| crystal | space group | case | method | remark | result | expt. |
|---|---|---|---|---|---|---|
| Pd4CuSb | Cmmm | - | r²SCAN | - | bulk modulus 159 GPa | - |
| TiTaFe2 | Fm-3m | - | r²SCAN | - | nearest neighbours (Ta–Fe) 2.61 Å; nearest neighbours (Ti–Fe) 2.61 Å | - |
| TaCo2B4 | Immm | - | BEEF-vdW | - | density of states within about 0.2 eV of the Fermi level 0.293 states/eV per atom | - |
| Sr2CdAs2 | Cmc2_1 | conduction-band electrons | r²SCAN + SOC | - | highest power factor over relaxation time (300 K) 2.0 ×10¹⁰ W/(m K² s); highest power factor over relaxation time (600 K) 7.4 ×10¹⁰ W/(m K² s); highest power factor over relaxation time (900 K) 15 ×10¹⁰ W/(m K² s) | - |
| ScHfNiCu | F-43m | - | r²SCAN | - | electrons per atom (filled shells, Sc 3d) 1.9; band centre from the Fermi level (filled shells, Sc 3d) -2.34 eV; electrons per atom (filled shells, Hf 5d) 3.2; band centre from the Fermi level (filled shells, Hf 5d) -2.43 eV; electrons per atom (filled shells, Ni 3d) 8.8; band centre from the Fermi level (filled shells, Ni 3d) -2.24 eV | - |
| Au2MoO4 | Fd-3m | - | HSE06 | - | volume 15.2 Å³/atom | - |
| Pt2Al | Pmma | +3% biaxial strain in the (001) plane, other dimensions held | MEAM (force field) | - | energy relative to the unstrained cell 41.62 meV/atom; mean in-plane stress, positive in tension 14.10 GPa | - |
| Ho2Co2Al | Immm | (001) slab | RPBE | on (001), nearest to Al and Co | barrier to splitting adsorbed N2 in RPBE 1.02 eV; energy of N2's fragments side by side in RPBE -0.35 eV; transition-state energy for splitting N2 in RPBE 0.57 eV | - |
| In4GaTe4Se | Imm2 | neutral point defect Va_Te (site 1 of 4), 30-atom cell, from the pure elements | mBEEF | doubtful: it includes the strain energy of another functional's geometry | defect formation energy 1.27 eV | - |
| Hf8Sn | I4/mmm | (100) slab, 14.2 Å film | vdW-DF-C09 | - | density of states within about 0.2 eV of the Fermi level 1.101 states/eV per atom | - |
| IrRh5Pt4 | P4/mmm | - | optB88-vdW | - | energy of formation -0.02 eV/atom | - |
| Sr2Bi | I4/mmm | (101) surface, ending in Sr over Sr and Bi and, on the other side, ending in Sr over Bi | r²SCAN+rVV10 | - | mean surface energy 0.60 J/m²; mean tensile surface stress averaged over directions 0.4 N/m | - |
| Li3CuU2Se6 | P-1 | - | HSE06 | - | calculated band gap 1.99 eV | - |
| ZrBe12 | I4/mmm | - | r²SCAN | - | volume 9.1 Å³/atom | - |
| Nb4MoMn | P4/mmm | - | r²SCAN | - | field gradient Vzz (Mo) 1.58 ×10²¹ V/m²; field gradient's asymmetry (Mo) 0.00; quadrupole coupling size (Mo) 0.842 MHz; highest NQR line (Mo) 0.253 MHz; field gradient Vzz (Mn) -2.80 ×10²¹ V/m²; field gradient's asymmetry (Mn) 0.00 | - |
| FePd5Pt6 | Cmmm | - | r²SCAN | - | bulk modulus 225 GPa | - |
| 4H-SiC | P63mc | interstitial N, in the growth that favours it most | r²SCAN with HSE06 band edges | - | formation energy with Fermi level in mid gap 5.63 eV | - |
| Tl3MgIn3Br8 | R-3m | - | r²SCAN+rVV10 | - | volume 36.8 Å³/atom | - |
| NpCl6 | R-3 | - | r²SCAN+rVV10 | - | electron mass (in the ab plane) 10 m_e | - |
| sodium hexachlorostannate | P2_1/c | 119Sn Mössbauer effect | r²SCAN+rVV10 | - | isomer shift against CaSnO3 or SnO2 (Sn) 0.67 mm/s; quadrupole splitting (Sn) -0.09 mm/s; field gradient Vzz (Sn) 0.99 ×10²¹ V/m²; field gradient's asymmetry (Sn) 0.92 | - |
| SrNiIO6 | C2 | - | HSE06 | - | calculated least direct gap 2.49 eV; calculated band gap with spin-orbit coupling 2.37 eV | - |
| Y12Co5Te | Immm | - | r²SCAN | - | net spin moment (with spin-orbit coupling) 1.63 μB per formula unit | - |
| BaAgF5 | P-1 | neutral point defect Va_F (site 3 of 5), 28-atom cell | r²SCAN+D3(BJ) | doubtful: a label or description may not fit the structure that was computed | largest spin moment on one atom 0.572 μB | - |
| Nb3Ga | P4_2/n | - | r²SCAN | - | volume 17.6 Å³/atom | Nb3Ga (Pm-3n): volume 17.21 Å³/atom (diffraction) |
| Ce3Al2I2 | C2/m | (20-1) surface, ending in I over Ce | r²SCAN+rVV10 | - | moment within spheres of topmost atoms (Ce) 1.16 μB | - |
| CaBi6V4O20 | P-1 | point defect Sn_Bi, site 2i at 0.2 0.71 0.67 | r²SCAN with HSE06 band edges | - | zero phonon line (hole capture at charge -1) 2.02 eV; relaxation energy (hole capture at charge -1) 0.99 eV; mean phonon energy (hole capture at charge -1) 48 meV; lower bound on the Huang Rhys factor (hole capture at charge -1) 20.6; classical barrier to nonradiative capture (hole capture at charge -1) 0.27 eV; emission peak if radiative (hole capture at charge -1) 1.04 eV | - |
| Na2Ca2US6 | C2/m | - | r²SCAN+rVV10 | - | mean Bader basin volume (Na) 9.4 Å³; mean Bader basin volume (Ca) 13.2 Å³; mean Bader basin volume (U) 17.2 Å³; mean Bader basin volume (S) 33.7 Å³ | - |
| 1T-niobium diselenide | P-3m1 | +2.4% uniaxial strain along [11-20] | optB88-vdW | - | density of states within about 0.2 eV of the Fermi level 0.669 states/eV per atom; mean Fermi velocity 4.050 10⁵ m/s; energy relative to the unstrained cell 4.461 meV/atom; uniaxial stress, positive in tension 2.511 GPa | - |
| ScRhPdSn | F-43m | - | r²SCAN | - | interband ε2 (3 eV) 15; interband ε2 (5 eV) 12 | - |
| Ba2MnSeO6 | P4/mmm | on the lattice of Ba2MnTeO6 | r²SCAN | - | mean distance to the nearest neighbour 2.167 Å; mean distance from the Se site to its 6 nearest neighbours 1.994 Å | - |
| Pm2Cl3 | C2/m | - | r²SCAN+rVV10 | 4f levels left out | energy above hull 0.0 meV/atom; density 4.74 g/cm³ | - |
| K5(O2)Br3 | C2/m | - | r²SCAN+rVV10 | - | bulk modulus 17 GPa | - |